Compound; Symmetry; System; Functional; Result; expt.
cubic NiSi2 (nickel disilicide); Fm-3m, no. 225; -; GFN1-xTB (tight binding); lowest optical phonon at the zone centre (negative if imaginary) 175.6 cm⁻¹; -
tetragonal Zr2Ag; I4/mmm, no. 139; (001) plane strained biaxially by -0.75%; PET-OMat-S (machine-learned potential); lowest optical phonon at the zone centre (negative if imaginary) 110.9 cm⁻¹; -
zinc-blende AlP; F-43m; +0.8% biaxial strain in the (110) plane; WC; lowest optical phonon at the zone centre (negative if imaginary) 426.9 cm⁻¹; -
GaAl2P2As; I-4m2; -; BLYP+D3; lowest optical phonon at the zone centre (negative if imaginary) 100.1 cm⁻¹; -
hexagonal PdS (palladium sulfide); P6_3/mmc, no. 194; using the NiS cell parameters; DFT (LDA); lowest optical phonon at the zone centre (negative if imaginary) 142.2 cm⁻¹; -
rhombohedral SbVC2; R3m, no. 160; -; PBE+D3(BJ); lowest optical phonon at the zone centre (negative if imaginary) 93.28 cm⁻¹; -
WTaCuAl5; P4/mmm; -; EAM (force field); lowest optical phonon at the zone centre (negative if imaginary) 69.14 cm⁻¹; -
fluorite-type Al2Cu; -; -; DFT (LDA); lowest optical phonon at the zone centre (negative if imaginary) 273.0 cm⁻¹; -
CaSi2; I41/amd; -; PET-OMAD-S (machine-learned potential); lowest optical phonon at the zone centre (negative if imaginary) 103.8 cm⁻¹; -
Tl; P63/mmc; -; DFT-PBEsol; lowest optical phonon at the zone centre (negative if imaginary) 32.83 cm⁻¹; -
hexagonal Li3P; P63/mmc; -1% biaxial strain in the (0001) plane; MS2; lowest optical phonon at the zone centre (negative if imaginary) 130.5 cm⁻¹; -
alpha-quartz germanium dioxide; -; -; DFT-PBE; "lowest optical phonon at the zone centre (negative if imaginary) 110.4 cm⁻¹; mean electronic relative permittivity 3.125; long-wavelength refractive index (mean over directions) 1.768; birefringence (extraordinary less ordinary index) 0.031"; "refractive index = 1.735 (quartz), size of the birefringence = 0.04 (hexagonal); GeO2 (P42/mnm): electronic permittivity = 4.4 (along c)"
cubic VZn3; Pm-3m, no. 221; -; DFT (LDA); lowest optical phonon at the zone centre (negative if imaginary) 162.9 cm⁻¹; -
orthorhombic NbMo3; Cmmm, no. 65; -; DFT-PBEsol; "lowest optical phonon at the zone centre (negative if imaginary) 108.7 cm⁻¹; electron-phonon coupling constant λ 0.287; electrons' mean free path at 300 K 16.46 nm"; -
trigonal Ga2Al2P3As; P3m1, no. 156; -; DFT-PBEsol; "lowest optical phonon at the zone centre (negative if imaginary) 59.33 cm⁻¹; mean lattice thermal conductivity at 300 K 45.20 W/(m K); lattice thermal conductivity across the c axis at 300 K 50.68 W/(m K); lattice thermal conductivity along the c axis at 300 K 34.24 W/(m K); mean lattice thermal conductivity at 300 K with a single isotope of each element 46.32 W/(m K)"; -
TaSe2; -; sheet; PET-OMat-S (machine-learned potential); lowest optical phonon at the zone centre (negative if imaginary) 135.7 cm⁻¹; -
cubic NiRu2Al; F-43m, no. 216; -; PET-OMat-S (machine-learned potential); lowest optical phonon at the zone centre (negative if imaginary) 129.9 cm⁻¹; -
hexagonal AlWC2; P-6m2, no. 187; -; PET-OMat-S (machine-learned potential); lowest optical phonon at the zone centre (negative if imaginary) 204.6 cm⁻¹; -
Cu3Au-type PtCu3; -; (111) plane strained biaxially by +1.5%; SevenNet-l3i5 (machine-learned potential); lowest optical phonon at the zone centre (negative if imaginary) 116.9 cm⁻¹; -
GePdNi2Si4; Pm; -; PET-OMat-S (machine-learned potential); lowest optical phonon at the zone centre (negative if imaginary) 52.34 cm⁻¹; -
trigonal TiRhAl2; P3m1, no. 156; -; DFT-PBEsol; lowest optical phonon at the zone centre (negative if imaginary) 92.36 cm⁻¹; -
delafossite copper aluminum oxide; R-3m, no. 166; +1% biaxial (0001) strain at constant perpendicular cell length; DFT-PBEsol; lowest optical phonon at the zone centre (negative if imaginary) 155.1 cm⁻¹; -
orthorhombic Si2As2O; Cmc2_1, no. 36; -; PET-MAD-S 1.6 (machine-learned potential); "lowest optical phonon at the zone centre (negative if imaginary) 74.89 cm⁻¹; mean lattice thermal conductivity at 300 K 19.06 W/(m K); mean lattice thermal conductivity at 300 K with a single isotope of each element 19.13 W/(m K)"; -
AlCu; P63/mmc; -; DFT-PBEsol; lowest optical phonon at the zone centre (negative if imaginary) 159.4 cm⁻¹; -
hexagonal MoP (molybdenum phosphide); P6_3/mmc, no. 194; (0001) plane strained biaxially by +1%; DFT (LDA); lowest optical phonon at the zone centre (negative if imaginary) 181.1 cm⁻¹; -
GaAl2PN2; P3m1; -; PET-OMAD-S (machine-learned potential); lowest optical phonon at the zone centre (negative if imaginary) 126.8 cm⁻¹; -
Ga2BN3; R3; -; PET-MAD-S 1.6 (machine-learned potential); lowest optical phonon at the zone centre (negative if imaginary) 162.0 cm⁻¹; -
tetragonal B2AsSb; P-4m2, no. 115; -; DFT-PBEsol; lowest optical phonon at the zone centre (negative if imaginary) 153.3 cm⁻¹; -
Ba2TiTaO6; P4/mmm; -; PET-OMat-S (machine-learned potential); lowest optical phonon at the zone centre (negative if imaginary) 98.20 cm⁻¹; -
tetragonal TaRuN; P4/nmm, no. 129; -; DFT-PBEsol; lowest optical phonon at the zone centre (negative if imaginary) 73.23 cm⁻¹; -
YB6; Pm-3m; -; DFT-PBEsol; lowest optical phonon at the zone centre (negative if imaginary) 105.9 cm⁻¹; -
cubic CaF2 (calcium fluoride); Fm-3m, no. 225; -; DFT (LDA); lowest optical phonon at the zone centre (negative if imaginary) 281.0 cm⁻¹; -